{"formula": "W₂YGdSi₂C", "sg": "Cm, #8", "xc": "DFT-r2SCAN", "V_zz at the Gd nucleus [×10²¹ V/m²]": 4.37, "EFG asymmetry parameter η at the Gd site": 0.20, "magnitude of the Gd quadrupole coupling constant [MHz]": 134, "position of the highest-frequency peak in the gadolinium NQR spectrum [MHz]": 67.5, "V_zz at the Y nucleus [×10²¹ V/m²]": 2.14, "EFG asymmetry parameter η at the Y site": 0.10}
{"formula": "HfPt2Al3", "sg": "Pmc21", "xc": "DFT-r2SCAN", "V_zz at the Hf nucleus [×10²¹ V/m²]": 17.8, "magnitude of the Hf quadrupole coupling constant [MHz]": 1448, "position of the highest-frequency peak in the hafnium NQR spectrum [MHz]": 309}
{"formula": "Y2Ni4GaSi3", "sg": "P-4m2", "xc": "DFT-r2SCAN", "V_zz at the Y nucleus [×10²¹ V/m²]": 3.33, "EFG asymmetry parameter η at the Y site": 0.33, "V_zz at the Ga nucleus [×10²¹ V/m²]": -5.09, "EFG asymmetry parameter η at the Ga site": 0.00, "magnitude of the Ga quadrupole coupling constant [MHz]": 21.1, "position of the highest-frequency peak in the gallium NQR spectrum [MHz]": 10.5}
{"formula": "Li₂Rb₂P₂S₆", "sg": "C2/m, #12", "xc": "r2SCAN+rVV10", "V_zz at the Rb nucleus [×10²¹ V/m²]": 3.50, "EFG asymmetry parameter η at the Rb site": 0.14, "magnitude of the Rb quadrupole coupling constant [MHz]": 11.3, "position of the highest-frequency peak in the rubidium NQR spectrum [MHz]": 5.67, "V_zz at the Li nucleus [×10²¹ V/m²]": 0.187, "EFG asymmetry parameter η at the Li site": 0.97}
{"formula": "Sc2Pd2In", "sg": "Immm", "xc": "DFT-r2SCAN", "V_zz at the Sc nucleus [×10²¹ V/m²]": 1.08, "EFG asymmetry parameter η at the Sc site": 0.53, "magnitude of the Sc quadrupole coupling constant [MHz]": 5.73, "position of the highest-frequency peak in the scandium NQR spectrum [MHz]": 1.19, "V_zz at the Pd nucleus [×10²¹ V/m²]": 14.2, "EFG asymmetry parameter η at the Pd site": 0.15}
{"formula": "Rb5AgPoO2", "sg": "P4/mmm", "xc": "r2SCAN+rVV10", "V_zz at the Ag nucleus [×10²¹ V/m²]": -26.4, "EFG asymmetry parameter η at the Ag site": 0.00, "V_zz at the Po nucleus [×10²¹ V/m²]": 6.45, "EFG asymmetry parameter η at the Po site": 0.00, "V_zz at the O nucleus [×10²¹ V/m²]": 8.81, "EFG asymmetry parameter η at the O site": 0.00}
{"formula": "FeNiAs4", "sg": "P2/m", "xc": "DFT-r2SCAN", "V_zz at the Fe nucleus [×10²¹ V/m²]": 7.29, "EFG asymmetry parameter η at the Fe site": 0.86, "V_zz at the Ni nucleus [×10²¹ V/m²]": -2.32, "EFG asymmetry parameter η at the Ni site": 0.72, "magnitude of the Ni quadrupole coupling constant [MHz]": 9.09, "position of the highest-frequency peak in the nickel NQR spectrum [MHz]": 4.92}
{"formula": "K2TlVCl6", "sg": "P-1", "xc": "r2SCAN+U+rVV10", "V_zz at the K nucleus [×10²¹ V/m²]": 0.98, "EFG asymmetry parameter η at the K site": 0.60, "magnitude of the K quadrupole coupling constant [MHz]": 1.43, "position of the highest-frequency peak in the potassium NQR spectrum [MHz]": 0.760, "V_zz at the Tl nucleus [×10²¹ V/m²]": 5.88, "EFG asymmetry parameter η at the Tl site": 0.68}
{"formula": "TiVPt2", "sg": "P4/mmm", "xc": "DFT-r2SCAN", "V_zz at the Ti nucleus [×10²¹ V/m²]": -0.69, "EFG asymmetry parameter η at the Ti site": 0.32, "magnitude of the Ti quadrupole coupling constant [MHz]": 4.11, "position of the highest-frequency peak in the titanium NQR spectrum [MHz]": 0.872, "V_zz at the V nucleus [×10²¹ V/m²]": -1.97, "EFG asymmetry parameter η at the V site": 0.02}
{"formula": "strontium nickel ruthenium oxide (SrNiRu₂O₈)", "sg": "C2/m, #12", "xc": "r2SCAN+U", "V_zz at the Sr nucleus [×10²¹ V/m²]": -9.96, "EFG asymmetry parameter η at the Sr site": 0.30, "magnitude of the Sr quadrupole coupling constant [MHz]": 73.5, "position of the highest-frequency peak in the strontium NQR spectrum [MHz]": 12.2, "V_zz at the Ni nucleus [×10²¹ V/m²]": -2.42, "EFG asymmetry parameter η at the Ni site": 0.02}
{"formula": "Ta-Rh-Au compound TaRh₂Au", "sg": "Pmmn, #59", "xc": "DFT-r2SCAN", "V_zz at the Ta nucleus [×10²¹ V/m²]": 3.61, "EFG asymmetry parameter η at the Ta site": 0.99, "magnitude of the Ta quadrupole coupling constant [MHz]": 277, "position of the highest-frequency peak in the tantalum NQR spectrum [MHz]": 53.1, "V_zz at the Rh nucleus [×10²¹ V/m²]": -3.61, "EFG asymmetry parameter η at the Rh site": 0.01}
{"formula": "kurnakovite (MgB₃O₃(OH)₅·5H₂O)", "xc": "r2SCAN+rVV10", "V_zz at the Mg nucleus [×10²¹ V/m²]": -0.88, "EFG asymmetry parameter η at the Mg site": 0.59, "magnitude of the Mg quadrupole coupling constant [MHz]": 4.24, "position of the highest-frequency peak in the magnesium NQR spectrum [MHz]": 1.20}
{"formula": "Nb-W-Mo compound NbWMo₄", "sg": "Cmmm, #65", "xc": "DFT-r2SCAN", "V_zz at the Nb nucleus [×10²¹ V/m²]": 0.52, "EFG asymmetry parameter η at the Nb site": 0.49, "magnitude of the Nb quadrupole coupling constant [MHz]": 3.99, "position of the highest-frequency peak in the niobium NQR spectrum [MHz]": 0.652, "V_zz at the W nucleus [×10²¹ V/m²]": 2.57, "EFG asymmetry parameter η at the W site": 0.40}
{"formula": "layered perovskite MnK₂F₄", "xc": "r2SCAN+U", "V_zz at the K nucleus [×10²¹ V/m²]": -1.37, "EFG asymmetry parameter η at the K site": 0.00, "magnitude of the K quadrupole coupling constant [MHz]": 2.00, "position of the highest-frequency peak in the potassium NQR spectrum [MHz]": 0.998, "V_zz at the Mn nucleus [×10²¹ V/m²]": -0.92, "EFG asymmetry parameter η at the Mn site": 0.00}
{"formula": "Cs3InBr6", "sg": "P42/m", "xc": "r2SCAN+rVV10", "V_zz at the In nucleus [×10²¹ V/m²]": -2.26, "EFG asymmetry parameter η at the In site": 0.19, "magnitude of the In quadrupole coupling constant [MHz]": 42.2, "position of the highest-frequency peak in the indium NQR spectrum [MHz]": 7.01}
{"formula": "C₆H₁₂N₆O₁₀Zn", "sg": "P1̄, #2", "xc": "r2SCAN+rVV10", "V_zz at the Zn nucleus [×10²¹ V/m²]": -6.13, "EFG asymmetry parameter η at the Zn site": 0.02, "magnitude of the Zn quadrupole coupling constant [MHz]": 18.1, "position of the highest-frequency peak in the zinc NQR spectrum [MHz]": 5.42}
{"formula": "yttrium cobalt phosphide (YCo₂P₂)", "sg": "P3̄m1, #164", "xc": "DFT-r2SCAN", "V_zz at the Y nucleus [×10²¹ V/m²]": -0.68, "EFG asymmetry parameter η at the Y site": 0.00, "V_zz at the Co nucleus [×10²¹ V/m²]": 2.92, "EFG asymmetry parameter η at the Co site": 0.00, "magnitude of the Co quadrupole coupling constant [MHz]": 29.7, "position of the highest-frequency peak in the cobalt NQR spectrum [MHz]": 6.36}
{"formula": "sodium thallium antimonide (Na₆TlSb₄)", "sg": "C2/c, #15", "xc": "r2SCAN+rVV10", "V_zz at the Tl nucleus [×10²¹ V/m²]": -18.4, "EFG asymmetry parameter η at the Tl site": 0.50}
{"formula": "titanium nickel gallium carbide (Ti₃NiGa₂C)", "sg": "Fd3̄m, #227", "xc": "DFT-r2SCAN", "V_zz at the C nucleus [×10²¹ V/m²]": -0.29, "EFG asymmetry parameter η at the C site": 0.00}
{"formula": "Rb2ReF6", "sg": "P-3m1", "xc": "DFT-r2SCAN", "V_zz at the Rb nucleus [×10²¹ V/m²]": -0.86, "EFG asymmetry parameter η at the Rb site": 0.00, "magnitude of the Rb quadrupole coupling constant [MHz]": 2.76, "position of the highest-frequency peak in the rubidium NQR spectrum [MHz]": 1.38, "V_zz at the Re nucleus [×10²¹ V/m²]": 6.67, "EFG asymmetry parameter η at the Re site": 0.00}
{"formula": "CaC8O4F4·4H2O", "sg": "P21/m", "xc": "r2SCAN+rVV10", "V_zz at the Ca nucleus [×10²¹ V/m²]": 1.81, "EFG asymmetry parameter η at the Ca site": 0.63, "magnitude of the Ca quadrupole coupling constant [MHz]": 1.79, "position of the highest-frequency peak in the calcium NQR spectrum [MHz]": 0.367}
{"formula": "Hf-Ta-Ga compound HfTaGa", "sg": "Fmmm, #69", "xc": "DFT-r2SCAN", "V_zz at the Hf nucleus [×10²¹ V/m²]": 12.8, "EFG asymmetry parameter η at the Hf site": 0.99, "magnitude of the Hf quadrupole coupling constant [MHz]": 1042, "position of the highest-frequency peak in the hafnium NQR spectrum [MHz]": 200, "V_zz at the Ta nucleus [×10²¹ V/m²]": -4.65, "EFG asymmetry parameter η at the Ta site": 0.43}
{"formula": "lithium palladium mercury phosphide (LiPd₄HgP)", "sg": "P4/mmm, #123", "xc": "DFT-r2SCAN", "V_zz at the Li nucleus [×10²¹ V/m²]": -0.04, "EFG asymmetry parameter η at the Li site": 0.00, "magnitude of the Li quadrupole coupling constant [MHz]": 0.043, "position of the highest-frequency peak in the lithium NQR spectrum [MHz]": 0.021}
{"formula": "KAgCO3", "sg": "Pcca", "xc": "DFT-r2SCAN", "V_zz at the K nucleus [×10²¹ V/m²]": 0.97, "EFG asymmetry parameter η at the K site": 0.39, "magnitude of the K quadrupole coupling constant [MHz]": 1.41, "position of the highest-frequency peak in the potassium NQR spectrum [MHz]": 0.722, "V_zz at the Ag nucleus [×10²¹ V/m²]": -17.9, "EFG asymmetry parameter η at the Ag site": 0.00}
{"formula": "Fe-Pt-Cu compound FePt₃Cu₂", "sg": "Cmmm, #65", "xc": "DFT-r2SCAN", "V_zz at the Fe nucleus [×10²¹ V/m²]": -2.21, "EFG asymmetry parameter η at the Fe site": 0.28}
{"formula": "cobalt platinum oxide (CoPt₂O₆)", "sg": "P3̄1m, #162", "xc": "r2SCAN+U", "V_zz at the Co nucleus [×10²¹ V/m²]": 8.33, "EFG asymmetry parameter η at the Co site": 0.00, "magnitude of the Co quadrupole coupling constant [MHz]": 84.6, "position of the highest-frequency peak in the cobalt NQR spectrum [MHz]": 18.1, "V_zz at the O nucleus [×10²¹ V/m²]": -9.56, "EFG asymmetry parameter η at the O site": 0.32}
{"formula": "calcium indium silicide (Ca₂InSi)", "sg": "P2₁/m, #11", "xc": "DFT-r2SCAN", "V_zz at the In nucleus [×10²¹ V/m²]": 5.06, "EFG asymmetry parameter η at the In site": 0.74, "magnitude of the In quadrupole coupling constant [MHz]": 94.4, "position of the highest-frequency peak in the indium NQR spectrum [MHz]": 15.0, "V_zz at the Si nucleus [×10²¹ V/m²]": 0.19, "EFG asymmetry parameter η at the Si site": 0.65}
{"formula": "In2UI8", "sg": "C2/m", "xc": "r2SCAN+rVV10", "V_zz at the In nucleus [×10²¹ V/m²]": -16.9, "EFG asymmetry parameter η at the In site": 0.51, "magnitude of the In quadrupole coupling constant [MHz]": 316, "position of the highest-frequency peak in the indium NQR spectrum [MHz]": 51.6}
{"formula": "PbBiO(PO4)", "sg": "P-1", "xc": "DFT-r2SCAN", "V_zz at the P nucleus [×10²¹ V/m²]": -0.71, "EFG asymmetry parameter η at the P site": 0.59}
{"formula": "Li3Sc2PuTe6", "sg": "C2/m", "xc": "r2SCAN+rVV10", "V_zz at the Sc nucleus [×10²¹ V/m²]": -0.35, "EFG asymmetry parameter η at the Sc site": 0.16, "magnitude of the Sc quadrupole coupling constant [MHz]": 1.86, "position of the highest-frequency peak in the scandium NQR spectrum [MHz]": 0.397}
{"formula": "NiGaAl4", "sg": "I41/amd", "xc": "DFT-r2SCAN", "V_zz at the Ni nucleus [×10²¹ V/m²]": 0.03, "V_zz at the Ga nucleus [×10²¹ V/m²]": 0.72, "EFG asymmetry parameter η at the Ga site": 0.00, "magnitude of the Ga quadrupole coupling constant [MHz]": 2.97, "position of the highest-frequency peak in the gallium NQR spectrum [MHz]": 1.49, "V_zz at the Al nucleus [×10²¹ V/m²]": -2.05}
{"formula": "tetragonal CaTiO3", "sg": "I4/mcm", "xc": "DFT-r2SCAN", "V_zz at the Ca nucleus [×10²¹ V/m²]": -3.51, "EFG asymmetry parameter η at the Ca site": 0.00, "magnitude of the Ca quadrupole coupling constant [MHz]": 3.46, "position of the highest-frequency peak in the calcium NQR spectrum [MHz]": 0.742, "V_zz at the Ti nucleus [×10²¹ V/m²]": 0.30, "EFG asymmetry parameter η at the Ti site": 0.00, "expt.": "CaTiO3 (Pnma): field gradient asymmetry 0.75 (for Ca, by solid-state nuclear magnetic resonance, on a powder), quadrupole coupling 2.09 MHz (for Ca, for ⁴³Ca, by solid-state nuclear magnetic resonance, on a powder)"}